First-principles data

r2SCAN run on CaLa2Ni4Al2 in #12 finished: interband ε2 (0.5 eV) = 77, interband ε2 (0.75 eV) = 50, interband ε2 (1 eV) = 34, interband ε2 (1.25 eV) = 24, interband ε2 (1.5 eV) = 20, interband ε2 (2 eV) = 18
r2SCAN+U run on MgW2O6 in #31 (remark: One compound that might be among its lowest competing phases, W8O21 (from the Materials Project, space group Pbam, with 116 atoms in its primitive cell), went uncalculated, so the energy above the hull may be too low) finished: energy above hull = 133 meV/atom
PBEsol run on Cs2HgSiSe4 in #82 finished: lowest optical phonon at the zone centre (negative if imaginary) = 22.76 cm⁻¹, mean electronic relative permittivity = 6.150, long-wavelength refractive index (mean over directions) = 2.480
HSE06+D3 run on Sc2CI2 in R-3m, started as C2/m finished: density = 5.063 g/cm³, mean distance to the nearest neighbour = 2.613 Å, lattice constant a = 3.632 Å, lattice constant c = 30.64 Å, shortest distance from Sc to another atom = 2.405 Å
r2SCAN+rVV10 run on YZnInTe3 in Cmcm finished: hole mass (along b) = 0.34 m_e, hole mass (along a) = 0.40 m_e, hole mass (along c) = 0.87 m_e
HSE06 run on SrYCuS3 in #11 finished: electronic permittivity = 5.30, refractive index = 2.30, birefringence = 0.171, reflectance below the gap = 0.156, electronic polarisability = 19.1 Å³ per formula unit
r2SCAN+rVV10 run on 2L-PdPS (remark: this method failed a lab check: work of separation) finished: work of separation = 0.453 J/m²
r2SCAN + SOC run on Fe2Pt8Al in C2/m finished: magnetic anisotropy constant = 2.97 MJ/m³, magnetic anisotropy energy = 1.5 meV per magnetic atom, magnetic anisotropy field = 12 T, magnetic hardness parameter = 3.18, bound on the energy product = 73 kJ/m³, spin magnetisation = 0.61 T
r2SCAN+rVV10 with HSE06 band edges run on cubic InP (110) with a face-centered cubic Pt (111) overlayer, fit 4 (remark: this method failed a lab check: a barrier's change between two metals on one substrate) finished: electron barrier = -0.0940 eV, hole barrier = 1.48 eV [experimental value: Pt on InP: Schottky barrier for electrons 0.54 eV ((110) face, 300 K, n-type, chemically etched surface, C-V), Schottky barrier for holes 0.91 eV (p-type, in hydrogen atmosphere)]
r2SCAN run on SrPtGe3 (001) in #107, terminated by a half-occupied layer of Sr, with Ge beneath finished: work function = 2.7 eV
r2SCAN+U+rVV10 run on Cr3O8 in #12 finished: shear modulus = 24.6 GPa, Young's modulus = 60.4 GPa, Poisson ratio = 0.23, density = 3.45 g/cm³, hydrostatic bulk modulus = 25.6 GPa, universal anisotropy index = 7.3
r2SCAN run on MgAg5In2 in #139 finished: electrons per atom (filled shells, Ag 4d) = 9.8, band centre from the Fermi level (filled shells, Ag 4d) = -5.26 eV, electrons per atom (filled shells, In 5s) = 1.4, band centre from the Fermi level (filled shells, In 5s) = -5.97 eV, electrons per atom (filled shells, In 5p) = 2.7, band centre from the Fermi level (filled shells, In 5p) = -3.28 eV
r2SCAN+rVV10 with HSE06 band edges run on R-3m Ba2NF(0001) on P-6m2 InSe(0001) finished: valence offset (film less substrate) = 0.77 eV, conduction offset (film less substrate) = 1.51 eV
r2SCAN+rVV10 with HSE06 band edges run on Ba2In5P5 in #62, O substituting for P (O_P), Wyckoff position 4c at (0.38, 0.25, 0.51) finished: zero phonon line (hole capture at charge 0) = 0.54 eV, relaxation energy (hole capture at charge 0) = 0.16 eV, mean phonon energy (hole capture at charge 0) = 20 meV, lower bound on the Huang Rhys factor (hole capture at charge 0) = 8.1, classical barrier to nonradiative capture (hole capture at charge 0) = 0.23 eV, emission peak if radiative (hole capture at charge 0) = 0.38 eV
r2SCAN run on KLaNiN2 in Pmmn finished: energy of formation = -0.6 eV per atom
r2SCAN run on La8Co3Ni2 in C2/m finished: resistivity times mean free path along worst axis = 33.5 ×10⁻¹⁶ Ω m²